Task: estimate the r2SCANh result for ordered In1.9375Al0.0625O3 (space group R3, rhombohedral).
Answer: computed SOC-corrected band gap 2.71 eV, density 7.24 g/cc and decomposition energy ΔEd (compound minus competing phases) 31 meV/atom

Q: What does DFT (r2SCAN) give for LaMn6As4 (lanthanum manganese arsenide) (space group P-6m2, hexagonal) (remark: metallic, and in good metals electrons carry most of the heat)?
A: The ratio of bulk to shear moduli (K/G) is 1.52, the longitudinal acoustic velocity is 4.53 km/s, the transverse acoustic velocity is 2.68 km/s, the average speed of sound is 2.97 km/s, the Debye temp. is 341 K and the minimal lattice thermal conductivity (k_min) is 0.82 W m⁻¹ K⁻¹.

Task: estimate the r2SCAN+rVV10 result for RbMnSb (rubidium manganese antimonide) (space group P4/nmm, tetragonal) (temperature: 300 K).
Answer: median speed of heat-carrying phonons along the highest-κ direction 1.3 km/s and median phonon scattering time for heat-carrying modes in the direction of best heat conduction 16 ps

Q: What does r2SCAN+rVV10 give for TaC10N2H10Cl4 (space group C2/m, monoclinic)?
A: The atomic volume is 12 Å³/atom.
Experimentally, it has a volume of 12.64 Å³/atom (295 K, diffraction).

Task: estimate the HSE06+SOC result for the Ge0.96875Si0.03125/Ga0.4375In0.5625P heterojunction grown on GaAs(110).
Answer: barrier height for holes going from the first layer to the second layer 0.948 eV, computed Eg(first layer) 0.720 eV and computed Eg(second layer) 1.851 eV

Task: estimate the PET-OMAD-S (machine-learned potential) result for V6PdSn (space group P3).
Answer: formation energy per atom -0.1 eV atom⁻¹

Q: What does r2SCAN+U give for KMnP3O9 (space group R3, rhombohedral)?
A: The convex hull distance ΔE_hull is 0.0 meV/atom and the density is 2.50 g/cc.

Task: estimate the hybrid DFT (HSE06) result for Co12NiPd3 intermetallic (space group P-6m2, hexagonal).
Answer: computed energy gap 0.0 eV

Task: estimate the hybrid DFT (HSE06) result for C on O's site in amorphous Al3O3N (mean over sites) (remark: this method failed its lab check in oxides; a learned potential made the glass).
Answer: transition level (0/2−) above Ev 2.80 eV, transition level (0/2−) below Ec 1.77 eV, transition level (2+/−) above Ev 2.22 eV and transition level (2+/−) below Ec 2.35 eV

Task: estimate the DFT (r2SCAN) result for ScCo5Ga7 intermetallic (space group Imm2, orthorhombic).
Answer: average partial charge on scandium by Bader partitioning 1.56 e, average partial charge on cobalt by Bader partitioning -0.30 e and average partial charge on gallium by Bader partitioning -0.01 e

Task: estimate the hybrid DFT (HSE06) result for Vac_O in trilithium niobate (space group I-43m, cubic) (Wyckoff position 24g (0.12, 0.12, 0.64)) (remark: further charges may be stable).
Answer: double donor level (2+/+) above Ev 3.54 eV, double donor level (2+/+) below Ec 2.10 eV, donor level (+/0) above Ev 4.47 eV and donor level (+/0) below Ec 1.17 eV

Q: What does r2SCAN+SOC give for p-type conduction in tungsten dioxydifluoride (space group Cmcm, orthorhombic)?
A: The maximum PF/τ at 300 K is 15 ×10¹⁰ W/(m K² s), the maximum PF/τ at 600 K is 29 ×10¹⁰ W/(m K² s) and the maximum PF/τ at 900 K is 42 ×10¹⁰ W/(m K² s).